We ran HSE06 on AuSnTe3 (space group P-1) and found that its calculated SOC-corrected band gap is 0.00 eV.

We ran r2SCAN+rVV10 with HSE06 band edges on P63/mmc WSe2(0001) on P42/mnm GeO2(100) and found that its valence band lineup (WSe2 measured from GeO2) is 3.89 eV and its conduction band lineup (WSe2 measured from GeO2) is 1.55 eV.

We ran r2SCAN+rVV10 shifted to the HSE06 gap on NaLiYCl5 (space group C2/c) and found that its energy at which direct absorption first reaches 1 per micrometre is 6.40 eV, its calculated offset of the absorption onset above the band gap is 0.07 eV, its energy at which direct absorption first reaches 10 per micrometre is 6.62 eV, its α_dir(589 nm) is 0.00 per μm and its ideal solar conversion efficiency of a 0.5 micron thick PV cell without phonon-assisted absorption is 0.0 %.

When NaCrSi2O6 (space group C2/c) is calculated with r2SCAN+U, the centroid of the Na-projected phonon DOS is 206 1/cm, the centroid of the Cr-projected phonon DOS is 322 1/cm, the centroid of the Si-projected phonon DOS is 592 1/cm and the centroid of the O-projected phonon DOS is 525 1/cm.

When K2Ti(IO3)6 (space group R-3) is calculated with r2SCAN, the atomic volume is 15.5 Å³ per atom. As measured, it has a volume of 15.42 Å³/atom (296 K, diffraction).

When a hexagonal Ru(0001)/rhombohedral Ni3S2(10-11) junction, coincidence cell 3 is calculated with r2SCAN+rVV10, the work of separation W_sep is 2.93 J/m^2, the minimum atom–atom distance between film and substrate is 2.27 Å and the Φ(Ru) − Φ(Ni3S2) is 0.285 eV.

When CsSc4Se6 (space group Pmm2) is calculated with r2SCAN, the calculated density is 4.20 g cm⁻³, the E_compound − E_competing phases is 22 meV atom⁻¹, the cohesive energy is 4.82 eV/atom and the density of states at the Fermi level is 0.32 per eV per atom.

We ran HSE06 on MgSnN2 (magnesium tin nitride) (space group I-42d) and found that its calculated band gap is 2.18 eV. Experiment gives MgSnN2 (alloy, Fm-3m) a band gap of 2.3 eV.